When LuNbAl$_{4}$ (space group No. 216) is calculated with r2SCANh, the volume is 17.2 Å³/atom.
When Ca$_{2}$OBrF (space group No. 12) is calculated with r²SCAN, the volume is 19.6 Å³/atom.
We ran GGA-PBEsol on A15 Mo$_{3}$Si and found that its volume is 14.4 Å³/atom. Measurements on it find a volume of 14.58 Å³/atom (diffraction).
We ran rev-vdW-DF2 on Se (space group No. 12) and found that its volume is 22.8 Å³/atom. As measured, Se (P21/c) has a volume of 29.25 Å³/atom (150 K, diffraction).
When VAu2 (space group I4/mmm) is calculated with SCAN+rVV10 (remark: not the ground state), the volume is 16.1 Å³/atom. Experiment gives VAu2 (Cmcm) a volume of 15.93 Å³/atom (diffraction).
We ran GGA-PBEsol on chalcostibite CuSbS2 (space group Pnma) (+2.4% biaxial strain in the (100) plane) and found that its volume is 20.7 Å³/atom. In the lab, unstrained CuSbS2 (Pnma) shows a volume of 20.70 Å³/atom (diffraction).
We ran r2SCAN+U on ZnNi$_{2}$GeO$_{5}$ (space group No. 5) and found that its volume is 9.9 Å³/atom.
When Ti$_{4}$N (space group No. 65) is calculated with r²SCAN, the volume is 14.6 Å³/atom.
When cubic ZrAl$_{3}$ (P = 6 GPa) is calculated with HISS, the volume is 16.2 Å³/atom. In the lab, ZrAl3 (I4/mmm) at ambient pressure shows a volume of 17.28 Å³/atom (diffraction).
When Cd$_{4}$SeTe$_{3}$ (space group No. 6) ((001)-plane biaxial strain: -1.5%) is calculated with GGA-PBEsol, the volume is 32.1 Å³/atom.
We ran r²SCAN on CuGaOSe (space group No. 156) (P = 10 GPa) and found that its volume is 15.3 Å³/atom.
When Ti4GeSiC2 (space group P-6m2) is calculated with r²SCAN, the volume is 13.1 Å³/atom.
We ran rev-vdW-DF2 on C$_{2}$F$_{6}$S (space group No. 11) and found that its volume is 13.5 Å³/atom.
When ScPd12Bi3 (space group P4/mmm) is calculated with r²SCAN, the volume is 16.8 Å³/atom.
We ran r²SCAN on CaLa17Sc6O36 (space group P1) and found that its volume is 16.4 Å³/atom.
We ran PET-MAD-S 1.6 (machine-learned potential) on SrS$_{2}$ (space group No. 140) (P = 1.5 GPa) and found that its volume is 23.4 Å³/atom.
When InAl$_{2}$P$_{3}$ (space group No. 156) (P = 2 GPa) is calculated with WC, the volume is 21.5 Å³/atom.
We ran SOGGA on Ti$_{5}$Ru (space group No. 65) and found that its volume is 15.7 Å³/atom.
We ran rev-vdW-DF2 on Sn4Ge4SeS7 (space group Pm) and found that its volume is 23.1 Å³/atom.
When Sn$_{4}$SiGe$_{3}$ (space group No. 8) is calculated with r²SCAN, the volume is 28.4 Å³/atom.
We ran r²SCAN on Ti$_{5}$VC$_{3}$ (space group No. 12) and found that its volume is 12.7 Å³/atom.
We ran r²SCAN on YAlO$_{2}$S (space group No. 99) and found that its volume is 14.6 Å³/atom.
When LiSnBr$_{3}$ (space group No. 11) is calculated with CHGNet 0.3.0 (machine-learned potential), the volume is 33.0 Å³/atom.
When BaCu$_{2}$GeS$_{4}$ (space group No. 121) is calculated with MACE-MPA-0 (machine-learned potential), the volume is 22.1 Å³/atom. As measured, BaCu2GeS4 (P31) has a volume of 21.65 Å³/atom (diffraction).
When YVS$_{3}$ (space group No. 62) is calculated with r²SCAN, the volume is 19.3 Å³/atom.
We ran GGA-PBEsol on BaGa$_{2}$Ge$_{2}$O$_{8}$ (space group No. 14) and found that its volume is 15.7 Å³/atom. Experiment gives it a volume of 15.61 Å³/atom (diffraction).
We ran r2SCAN+D3(BJ) on Cd2Al2S2Se3 (space group P-3m1) and found that its volume is 23.1 Å³/atom.
When Ti2NbNi (space group P4/mmm) is calculated with HISS (remark: doubtful: it relaxed to a cell whose proportions differ from the given one's by over 8%), the volume is 15.3 Å³/atom.
We ran GGA-PBEsol on TlIn$_{3}$Ga$_{4}$C$_{6}$ (space group No. 6) and found that its volume is 15.2 Å³/atom.
We ran rev-vdW-DF2 on CaAg$_{2}$Se$_{2}$ (space group No. 164) and found that its volume is 22.9 Å³/atom.
We ran r²SCAN on HfAu$_{4}$Zn$_{5}$ (space group No. 123) and found that its volume is 16.0 Å³/atom.
When YAg$_{2}$BiSe$_{4}$ (space group No. 10) is calculated with r²SCAN, the volume is 24.5 Å³/atom.